Simulation summary

## Pd2Zn2In (space group P4/mbm)
DFT-r2SCAN results
reflectance (450 nm): 57 %
reflectance (550 nm): 61 %
reflectance (633 nm): 64 %
reflectance (650 nm): 63 %

## Rh3Co3Al2 (space group Pm)
PET-OMat-S (machine-learned potential) results
volume: 13 Å³/atom

## cubic BP(111)B with a hexagonal MoS2(0001) overlayer
r2SCAN+rVV10 results
work of separation: 0.46 J/m²
shortest distance across: 3.32 Å
interface dipole: -0.32 eV

## Ru0.067Al0.933P (space group F-43m), random solid solution
DFT-r2SCAN results
volume: 20 Å³/atom

## YCu2GaSi (space group I4mm)
DFT-r2SCAN results
permittivity at 633 nm (ε1): -0.17
permittivity at 633 nm (ε2): 14

## Ba2Sr2Cu2MgScO5TeSeF (space group Pmma)
HSE06+D3 results
theoretical band gap: 2.8 eV

## non-crystalline Ge0.42Te0.2S0.38
r2SCAN+rVV10 results
remark: a learned potential made the glass; its conductivities tend to be high
Cahill-Pohl minimum thermal conductivity at 300 K: 0.33 W/(m K)
Cahill-Pohl minimum thermal conductivity at high temperature: 0.34 W/(m K)
longitudinal speed of sound: 2.69 km/s
transverse speed of sound: 1.47 km/s

## Rb2DyYSe4 (space group P2/m)
r2SCAN+rVV10 results
nearest neighbours (Dy–Se): 2.88 Å
nearest neighbours (Y–Se): 2.88 Å
nearest neighbours (Rb–Se): 3.40 Å

## NaLiSe (space group Pnma)
DFT-r2SCAN results
rms displacement at 298 K (Se, a): 0.103 Å
rms displacement at 298 K (Se, b): 0.099 Å
rms displacement at 298 K (Se, c): 0.108 Å

## KAuSe (space group Cmcm)
r2SCANh results
volume: 30 Å³/atom
observed: volume = 29.27 Å³/atom (diffraction)

## CdSnAs2 (space group P-4m2), (100) surface, outermost layer SnAs, subsurface CdAs
r2SCAN+rVV10 results
work function: 4.4 eV

## Hf3GeO8 (space group I-42m), interstitial Ge
r2SCAN with HSE06 band edges results
remark: further charges may be stable
transition level above valence band (+4/+2): 3.24 eV
transition level below conduction band (+4/+2): 3.14 eV
transition level above valence band (+2/0): 3.65 eV
transition level below conduction band (+2/0): 2.73 eV
transition level above valence band (0/-2): 4.36 eV
transition level below conduction band (0/-2): 2.02 eV

## TaRuRhPt (space group Pmmm)
DFT-r2SCAN results
remark: metallic, and in good metals electrons carry most of the heat
bulk over shear modulus: 1.69
longitudinal sound speed: 5.71 km/s
transverse sound speed: 3.28 km/s
mean sound speed: 3.65 km/s
Debye temperature: 443 K
minimum lattice thermal conductivity: 1.1 W/(m K)

## ordered PdAl0.75Ga0.25 (space group Im-3m)
r2SCAN+rVV10 results
volume: 14 Å³/atom

## Cs2Rb8Cr11Te16 (space group Cm)
DFT-r2SCAN results
formation energy: -0.7 eV/atom

## EuSi(PO4)2 (space group C2/m)
DFT-r2SCAN results
electrons per atom (filled shells, Eu 5d): 0.6
band centre from the valence band top (filled shells, Eu 5d): -7.47 eV
electrons per atom (filled shells, Eu 4f): 7.0
band centre from the valence band top (filled shells, Eu 4f): -0.09 eV
electrons per atom (filled shells, Si 3p): 0.5
band centre from the valence band top (filled shells, Si 3p): -10.69 eV

## KCdAsBr6 (space group P312)
r2SCAN+rVV10 results
distance to the next valence band: 0.27 eV

## C6H16N6O6 (space group P21/c)
r2SCAN+rVV10 results
electron mass (along a): 2.2 m_e

## Ag2TeSeS2 (space group Cc)
DFT-r2SCAN results
nearest neighbours (Te–S): 2.36 Å
nearest neighbours (Ag–S): 2.50 Å
nearest neighbours (Te–Se): 2.55 Å

## SrNi4O8 (space group R-3m), start: r²SCAN
G₀W₀@r2SCAN results
splitting of the conduction edge between the spins by G0W0 from r2SCAN: 0.00 eV
splitting of the valence edge between the spins by G0W0 from r2SCAN: 0.00 eV

## Ba(BF4)2 (space group C2/m), B vacancy (V_B)
r2SCAN with HSE06 band edges results
transition level above valence band (+1/0): 2.55 eV
transition level below conduction band (+1/0): 8.08 eV
transition level above valence band (0/-1): 3.24 eV
transition level below conduction band (0/-1): 7.39 eV
transition level above valence band (-1/-2): 4.27 eV
transition level below conduction band (-1/-2): 6.35 eV

## ScMg2Zr2 (space group I4/mmm)
DFT-r2SCAN results
remark: metallic, and in good metals electrons carry most of the heat
bulk over shear modulus: 1.85
longitudinal sound speed: 5.22 km/s
transverse sound speed: 2.92 km/s
mean sound speed: 3.25 km/s
Debye temperature: 342 K
minimum lattice thermal conductivity: 0.77 W/(m K)

## CoP2O7 (space group P-1)
r2SCAN+U results
electron effective mass: 13.00 m_e

## ScAlSe3 (space group Pnma), for T = 300 K
r2SCAN+rVV10 results
frequency below which heat is carried in 100 nm grains (50%): 61 cm-1
frequency below which heat is carried in 100 nm grains (90%): 123 cm-1